Within SOGGA, Li₆PO₅Cl (space group F4̄3m, cubic) is found to have a volume of 10.6 Å³ per atom. Sr₆YAl(BO₃)₆ (space group R3̄, rhombohedral) was studied in DFT (r2SCAN), where its volume equals 12.1 Å³ per atom. Within DFT (r2SCAN), Ti₆AlBi (space group Amm2, orthorhombic) is found to have a volume of 17.8 Å³ per atom. Within PET-OMat-S (machine-learned potential), GaB₄As₃Sb₂ (space group R3m, rhombohedral) is found to have a volume of 17.9 Å³ per atom. In experiments on C (P63/mmc), the volume is 8.82 Å³/atom (diffraction). Within GFN1-xTB (tight binding), graphite (C) (space group P63/mmc) is found to have a volume of 8.5 Å³ per atom. Within DFT (r2SCAN), LaRh6As4 (space group P-6m2) is found to have a volume of 15.9 Å³ per atom. Within DFT (r2SCAN), Cu5Si2 (space group Ibam) is found to have a volume of 12.1 Å³ per atom. In the lab, UO2 (Fm-3m) shows a volume of 13.63 Å³/atom (diffraction). Within DFT (PBEsol), cubic urania is found to have a volume of 12.8 Å³ per atom. Ag₃Au₃O₄ (space group R3̄m, rhombohedral) (+3.6% uniaxial strain along [0001]) was studied in DFT (r2SCAN), where its volume equals 16.9 Å³ per atom. Within DFT (r2SCAN), Ba3TeO6 (space group P21/c) is found to have a volume of 17.1 Å³ per atom. MnPdTe₄ (space group P2/m, monoclinic) was studied in r²SCAN+rVV10, where its volume equals 25.5 Å³ per atom. LiHf2O4F (space group Cmcm) was studied in hybrid DFT (HSE06), where its volume equals 13.7 Å³ per atom. Within DFT (r2SCAN), La2O2(O2) (space group C2/m) is found to have a volume of 15.2 Å³ per atom. Within r²SCAN+U+rVV10, RbPbFeBr₅ (space group C2/c, monoclinic) is found to have a volume of 36.1 Å³ per atom. ZnGa₂SiO₆ (space group P2₁/c, monoclinic) was studied in DFT (r2SCAN), where its volume equals 10.3 Å³ per atom. Within DFT (r2SCAN), ZnBe₂Te₃ (space group Imm2, orthorhombic) is found to have a volume of 24.5 Å³ per atom. Within DFT (r2SCAN), Sr₂CuNiCoFeN₄ (space group P4mm, tetragonal) is found to have a volume of 13.9 Å³ per atom. Ti₄S₂Se₅Te (space group P3m1, trigonal) was studied in BEEF-vdW, where its volume equals 23.8 Å³ per atom. When Mn4Nb2O9 (P-3c1) is measured, the volume is 11.74 Å³/atom (diffraction). Within DFT (PBEsol), Mn₄Nb₂O₉ (space group P3̄c1, trigonal) is found to have a volume of 11.2 Å³ per atom. Rh₃NiGa₂ (space group P3̄m1, trigonal) was studied in BEEF-vdW, where its volume equals 13.7 Å³ per atom. BaPtSn₂Ge (space group I4mm, tetragonal) was studied in DFT (r2SCAN), where its volume equals 25.2 Å³ per atom. Measurements on NaScO2 (R-3m) find a volume of 11.77 Å³/atom (diffraction). NaScO₂ (space group P6₃/mmc, hexagonal) was studied in MACE-MPA-0 (machine-learned potential), where its volume equals 12.3 Å³ per atom. In experiments on YGa2 (P6/mmm), the volume is 21.10 Å³/atom (diffraction). Within DFT (r2SCAN), YGa₂ (space group P6/mmm, hexagonal) is found to have a volume of 20.8 Å³ per atom. Within r²SCAN+U, Sr₂V₃O₉ (space group Cc, monoclinic) is found to have a volume of 13.2 Å³ per atom.